Within r2SCAN+U, Mo1 O4 P1 (Cmcm) is found to have an energy gain of the most stable altermagnetic configuration over the lowest non-altermagnetic one of -1.9 meV per magnetic atom. Within r2SCAN+rVV10, LuCmTe3 (Cmcm) is found to have a conduction-band density-of-states effective mass of 0.67 m₀, an effective conduction band density of states (300 K) of 1.4e+19 cm⁻³, an energy offset of the next same-spin conduction band of 0.22 eV, a hole eff. mass of 0.44 m₀, a m$_h$* (DOS) of 0.55 m₀ and a N$_V$ (300 K) of 1e+19 cm⁻³. $\mathrm{P_{As}}$ in As2 Mg1 (I4$_1$22) (in the growth that favours it most) was studied in r2SCAN with HSE06 band edges, where its formation energy at the VBM for charge state 0 equals 0.12 eV. $\mathrm{Zr_{Nd}}$ in Ruddlesden–Popper Nd$_2$Ti$_2$O$_5$S$_2$ (in the growth that favours it most) was studied in r2SCAN with HSE06 band edges (remark: further charges may be stable), where its formation energy with the Fermi level at midgap equals -0.31 eV. P1 Se3 Si2 Y6 (C2/m) was studied in r²SCAN, where its hyperbolic bandwidth equals 0.00 eV and its average interband contribution to Im(ε) in the 800–2500 nm range equals 4.9. B6 Mg2 Rh1 (Pbam) was studied in r²SCAN, where its mean atoms-in-molecules (AIM) basin volume for Mg equals 5.0 Å^3, its mean atoms-in-molecules (AIM) basin volume for Rh equals 15.0 Å^3 and its mean atoms-in-molecules (AIM) basin volume for B equals 9.8 Å^3. Sc(NO3)2(OH)·3H2O (P-1) was studied in r2SCAN+rVV10, where its average QTAIM charge of Sc equals 2.19 e, its average QTAIM charge of N equals 0.90 e, its average QTAIM charge of H equals 0.65 e and its average QTAIM charge of O equals -0.85 e. Within r2SCANh, O48 Pd1 Si16 Ti7 (P1) is found to have a computed band gap in the presence of spin-orbit coupling of 2.29 eV, a crystal density of 3.29 g/cm³ and an energy relative to competing phases of 85 meV atom⁻¹. Fe on Ga's site in Ba2YGaTe5 (Cmc21) (in the growth that favours it most) was studied in r2SCAN+rVV10 with HSE06 band edges, where its formation energy at the VBM for charge state 0 equals 0.16 eV and its formation energy at the VBM for charge state -1 equals 0.98 eV. Within r2SCAN+rVV10, selenious anhydride (P2$_1$2$_1$2$_1$) is found to have a computed bandgap of 3.81 eV. Within r²SCAN, Si1 V1 Y1 (P4/nmm) is found to have an EFG V$_{zz}$ (Si) of 0.56 ×10²¹ V/m² and an electric field gradient asymmetry η at the silicon nucleus of 0.00. Within PBEsol, Ca1 Se4 Y2 (Imma) is found to have a hole effective mass (harmonic mean over directions) of 0.579 m₀, an arithmetic mean of the Voigt and Reuss shear moduli of 30.52 GPa, a Hill Young's modulus E$_H$ of 74.90 GPa, a Poisson's ratio ν$_H$ in the Hill approximation of 0.227 and a polycrystalline longitudinal elastic wave velocity v$_l$ of 4.314 km s⁻¹. Within r²SCAN, Ca5 Ge2 P1 (Pbam) is found to have an EFG V$_{zz}$ (Ge) of 13.2 ×10²¹ V/m², an electric field gradient asymmetry η at the germanium nucleus of 0.18, a Ge quadrupolar coupling magnitude of 62.7 MHz, a highest zero-field quadrupole resonance frequency of the Ge nuclei of 10.4 MHz, an EFG V$_{zz}$ (P) of 4.08 ×10²¹ V/m² and an electric field gradient asymmetry η at the phosphorus nucleus of 0.79. Electrons in ZnBe2Te3 (Cc) was studied in r2SCAN+SOC, where its Seebeck coefficient at 600 K and a carrier concentration of 1e+18 cm⁻³ equals -613 uV/K, its Seebeck coefficient at 600 K and a carrier concentration of 1e+19 cm⁻³ equals -416 uV/K, its Seebeck coefficient at 600 K and a carrier concentration of 1e+20 cm⁻³ equals -230 uV/K and its Seebeck coefficient at 600 K and a carrier concentration of 1e+21 cm⁻³ equals -87 uV/K. Within WC, orthorhombic platinum monosilicide (Pnma) (remark: doubtful: it includes the strain energy of another functional's geometry) is found to have a ΔE$_f$ of -0.69 eV per atom. As measured, it has a formation enthalpy of -120 kJ/mol (298.15 K). Within r²SCAN, Al2 Co1 La5 (Pbam) is found to have a volume-normalised absorption cross-section of a small spherical particle in water over 400–700 nm of 17 μm²/μm³ and a volume-normalised absorption cross-section of a small spherical particle in water over 700–1350 nm of 5.0 μm²/μm³. B2 Fe1 O6 Pb1 (R$\bar{3}$) was studied in r2SCAN+U, where its N(E$_F$) including spin-orbit coupling equals 0.06 per eV per atom. Within r²SCAN, Fe1 Ir6 W1 (P4/mmm) (remark: metallic, and in good metals electrons carry most of the heat) is found to have a Pugh ratio (K/G) of 1.64, a longitudinal acoustic velocity of 5.52 km s⁻¹, a sound velocity v$_T$ (shear mode) of 3.20 km s⁻¹, a mean sound velocity v$_m$ of 3.55 km s⁻¹, a Debye temperature of 437 K and a minimal lattice thermal conductivity (k$_{min}$) of 1.1 W m-1 K-1. Within PBEsol+D3(BJ), C2 Cl1 N1 O1 (P$\bar{1}$) (at 1 GPa) is found to have a mean atomic volume of 14.3 Å3/atom. $\mathrm{V_{F}}$ in yttrium oxide fluoride (Pnma) (in the growth that favours it most) was studied in r2SCAN with HSE06 band edges (remark: further charges may be stable), where its formation energy at the VBM for charge state +1 equals -3.82 eV and its formation energy at the VBM for charge state -1 equals 5.82 eV. Within r2SCAN+rVV10 shifted to the HSE06 gap, GaSF (Pnnm) is found to have a lowest photon energy with direct absorption coefficient α$_{dir}$ ≥ 1 μm⁻¹ of 4.54 eV, a computed E$_{onset}$ − E$_g$ of 0.12 eV, a lowest photon energy with direct absorption coefficient α$_{dir}$ ≥ 10 μm⁻¹ of 5.20 eV, a linear absorption coefficient (direct transitions, 589 nm) of 0.00 per μm and a η$_{max}$ of an ideal 0.5 μm thick solar cell (direct transitions only) of 0.0 %. LiAsO3 (C2/c) was studied in r²SCAN, where its mean atomic volume equals 11.6 Å3/atom. In the lab, it shows a volume of 11.80 Å³/atom (diffraction). In2 Pd1 (I4/mcm) was studied in r²SCAN, where its shortest Pd–In distance equals 2.83 Å. Co3 W1 (Pmmn) was studied in r²SCAN, where its rms vibrational amplitude of W in the a direction at 298 K equals 0.056 Å, its root-mean-square displacement of tungsten atoms along b at 298 K equals 0.056 Å, its root mean square atomic displacement (W, ∥ c, 298 K) equals 0.057 Å, its rms vibrational amplitude of Co in the a direction at 298 K equals 0.061 Å, its root-mean-square displacement of cobalt atoms along b at 298 K equals 0.061 Å and its root mean square atomic displacement (Co, ∥ c, 298 K) equals 0.060 Å.